DFT results

TiV4W (space group #12)
functional: r2SCAN meta-GGA
volume per atom: 14.7 Å^3/atom

NaZn2InCl6 (space group #15)
functional: r²SCAN+rVV10
volume per atom: 26.9 Å^3/atom

SnPb5Se6 (space group #162)
functional: HISS
volume per atom: 29.1 Å^3/atom

Rh3Cu4 (space group I4/mmm)
functional: r2SCAN meta-GGA
volume per atom: 12.6 Å^3/atom

PtAg4In (space group #187)
functional: DFT (PBEsol)
volume per atom: 17.2 Å^3/atom

Hf4ZrSnN8 (space group #38), uniaxial [010] strain of +1.2%
functional: SevenNet-l3i5 (machine-learned potential)
volume per atom: 12.3 Å^3/atom

boron monoselenide (space group #160)
functional: HSE06+D3
volume per atom: 15.4 Å^3/atom

Zr2Pt5Si3 (space group #36)
functional: r2SCAN meta-GGA
volume per atom: 15.9 Å^3/atom

SrFeSi2O6 (space group P-1)
functional: r²SCAN+U
volume per atom: 12.6 Å^3/atom

Nb3V3Pt2 (space group #155)
functional: r2SCAN meta-GGA
volume per atom: 15.7 Å^3/atom

Pd3Te8 (space group R-3)
functional: r²SCAN+rVV10
volume per atom: 25.2 Å^3/atom

Zr6RhSn (space group Pm-3)
functional: DFT-LDA
volume per atom: 19.8 Å^3/atom

LaCoRh2B (space group P4/mmm)
functional: r2SCAN meta-GGA
volume per atom: 14.9 Å^3/atom

CuTe2 (space group P-3m1)
functional: r²SCAN+rVV10
volume per atom: 23.2 Å^3/atom

NaAuI6 (space group #2)
functional: r2SCAN meta-GGA
volume per atom: 45.2 Å^3/atom

Cr2Cu2SbS6 (space group #12), parallel spin alignment
functional: r2SCAN meta-GGA
volume per atom: 21.4 Å^3/atom

V4CuNi3 (space group #42)
functional: r2SCAN meta-GGA
volume per atom: 11.8 Å^3/atom

BaAg3Au (space group #107)
functional: r2SCAN meta-GGA
volume per atom: 24.5 Å^3/atom

digallium pentatelluride (space group #87), -1.2% isotropic strain within the (001) plane
functional: DFT (PBEsol)
volume per atom: 29.3 Å^3/atom

Ti8Sn2Bi (space group #12)
functional: r2SCAN meta-GGA
volume per atom: 18.7 Å^3/atom

TiNbC (space group #156), non-spin-polarized
functional: r2SCAN meta-GGA
volume per atom: 13.5 Å^3/atom

C2N2O6S2 (space group C2/c), at 3 GPa
functional: PET-OMat-S+D3(BJ) (machine-learned potential)
volume per atom: 11.5 Å^3/atom

MnPd2Sn (space group #225)
functional: r2SCAN meta-GGA
volume per atom: 16.3 Å^3/atom
expt.: volume = 16.25 Å³/atom (diffraction)

PdAg2Au3 (space group #70)
functional: r2SCAN meta-GGA
volume per atom: 16.9 Å^3/atom